Calculated properties

crystal; space group; case; expt.; method; remark; highest optical phonon frequency at Γ [cm⁻¹]
CaV2O6; C2/m; -4.5% biaxial strain in the (001) plane; unstrained CaV2O6 (C2/m): highest zone-centre phonon 958 cm⁻¹ (powder, Raman spectroscopy); GGA-PBEsol; without LO-TO splitting; 999
K3La(AsO4)2; P21; -; -; r²SCAN; without LO-TO splitting; 879
CaIr2SiGe; I4mm, #107; -; -; HSE; without LO-TO splitting; 411
K2NbF7; P21/c, #14; -; -; r²SCAN; without LO-TO splitting; 622
PdNiGe; P4/nmm, #129; under biaxial strain of +0.75% in the (110) plane; -; PET-OMAD-S (machine-learned potential); without LO-TO splitting; 293
In2SnSe5; P1; -; -; r2SCAN+rVV10; without LO-TO splitting; 258
RuIrPbO6; P312, #149; 8 GPa; -; r²SCAN; without LO-TO splitting; 641
SrMg2Ag2; I4/mmm, #139; -; -; PET-OMat-S (machine-learned potential); without LO-TO splitting; 227
NaAlW2O8; C2/c, #15; -; -; r²SCAN; without LO-TO splitting; 1024
HfZrCu2; P4mm, #99; -; -; MACE-MPA-0 (machine-learned potential); without LO-TO splitting; 171
ZnHg4S2Se3; Imm2, #44; -; -; Stillinger-Weber (force field); without LO-TO splitting; 344
BaBiMgF7; P21/c, #14; -; -; r²SCAN; without LO-TO splitting; 535
VCrW; I4mm; -; -; HSE; without LO-TO splitting; 369
Pb2SeTe; R3m; -; -; PET-MAD-S 1.6 (machine-learned potential); without LO-TO splitting; 170
HfAu2; I4/mmm; at 3 GPa; -; r²SCAN; without LO-TO splitting; 150
CsLi2As; R-3m, #166; -; -; LDA; without LO-TO splitting; 444
Hf2ZrPt4Sb4; I-42m, #121; -; -; r²SCAN; without LO-TO splitting; 221
TlInS; Cmcm, #63; under biaxial strain of -0.8% in the (001) plane; -; r²SCAN; without LO-TO splitting; 222
Tl2LiYI6; Fm-3m; -; -; WC; without LO-TO splitting; 272
Ho6Zn23; Fm-3m, #225; -; -; r²SCAN; without LO-TO splitting; 234
In4SiS4; Cc, #9; -; -; r2SCAN+rVV10; without LO-TO splitting; 518
CsTlTiCl5Br; Imm2, #44; -; -; r²SCAN; without LO-TO splitting; 328
RbHgCO3F; P-6m2, #187; -; -; SevenNet-0 (machine-learned potential); without LO-TO splitting; 1388
Zr2Ti3Ir; R-3m, #166; -; -; r²SCAN; without LO-TO splitting; 336